chromium tin phosphide CrSn<sub>3</sub>P<sub>4</sub> (P-3)
functional: r2SCAN+rVV10
magnetic moment per atom: 0.34 μ_B/atom

calcium silver silicide Ca<sub>4</sub>Ag<sub>3</sub>Si (R-3m)
functional: r²SCAN
absorption cross section per unit volume of a small sphere in water from 400 to 700 nm: 33 μm²/μm³
absorption cross section per unit volume of a small sphere in water from 700 to 1350 nm: 4.9 μm²/μm³

half-Heusler HfCoSb (F-43m)
functional: LDA
lattice constant a: 5.941 Å
measured: a = 6.04 Å

palladium thallium fluoride PdTl<sub>2</sub>F<sub>6</sub> (Fm-3m), (110) facet, 6.0 Å film
functional: HSE03
surface EA: 4.60 eV

intermetallic Mg<sub>4</sub>CuIn<sub>3</sub> (P4/mmm)
functional: r²SCAN
G-modulus: 17.3 GPa
Young's modulus: 46.8 GPa
Poisson's ratio: 0.35
density: 5.04 g/cm³
bulk modulus under hydrostatic loading: 52.0 GPa
universal anisotropic index: 1.2

Zn<sub>0.25</sub>Ge<sub>0.75</sub>Se (Pnma), substitutionally disordered alloy
functional: HSE06
theoretical energy gap including spin-orbit interaction: 1.90 eV
theoretical E<sub>g</sub>^dir: 2.09 eV

rubidium magnesium thallium fluoride RbMgTlF<sub>4</sub> (I4mm), on the lattice of KMgTlF4
functional: r²SCAN
remark: without LO-TO splitting
highest Γ-point phonon frequency: 465 cm⁻¹

TiLi2I6 (P-31m, no. 162)
functional: HSE06+D3
theoretical E<sub>g</sub> (direct): 1.857 eV

Cd<sub>4</sub>MgSe<sub>5</sub>TeZn (Cm), -2% biaxial strain in the (001) plane
functional: r2SCAN0+SOC
mean atomic volume: 27.6 A^3/atom

cadmium mercury zinc selenide CdHgZn<sub>2</sub>Se<sub>4</sub> (Pm)
functional: LDA
remark: doubtful: the gap is so narrow that the bands may be inverted
conduction-band effective mass: 0.03 m_0

aluminum arsenide AlAs (P4<sub>2</sub>/mnm)
functional: sX-LDA
theoretical E<sub>gap</sub>: 1.70 eV
measured: AlAs (F-43m): band gap = 2.16 eV (298 K)

intermetallic La<sub>3</sub>Cu<sub>11</sub> (Immm)
functional: r²SCAN
spectral width of the indefinite-permittivity range: 0.00 eV
mean imaginary part of the interband dielectric function from 800 to 2500 nm: 46

thallium strontium aluminum fluoride TlSr<sub>2</sub>Al<sub>2</sub>F<sub>11</sub> (I4/mmm)
functional: r²SCAN
minimum aluminum–fluorine bond distance d<sub>min</sub>: 1.79 Å
minimum strontium–fluorine bond distance d<sub>min</sub>: 2.62 Å
minimum thallium–fluorine bond distance d<sub>min</sub>: 2.92 Å

AsBiS<sub>3</sub> (Pnma), (010) facet, 5.7 Å film
functional: HSE06
theoretical E<sub>g</sub> (direct): 1.781 eV

RuFeTe4 (P2/m, no. 10)
functional: r2SCAN with spin–orbit coupling
remark: The undoped crystal's own electrons and holes change the coefficient by 10 μV/K or more up to 10¹⁹ per cm³ at 600 K and up to 10²⁰ at 900 K, and the second set's often at heavier doping and lower temperature too. Those values hang on the gap, and on giving electrons and holes the same relaxation time. r2SCAN usually makes a gap too narrow
Seebeck coefficient α without doping (third most conductive axis, T = 300 K): 321 μV K⁻¹
Seebeck coefficient α without doping (third most conductive axis, T = 600 K): 120 μV K⁻¹
Seebeck coefficient α without doping (third most conductive axis, T = 900 K): 44 μV K⁻¹

BaLaAlO4 (P212121)
functional: r²SCAN
formation enthalpy: -3.43 eV/atom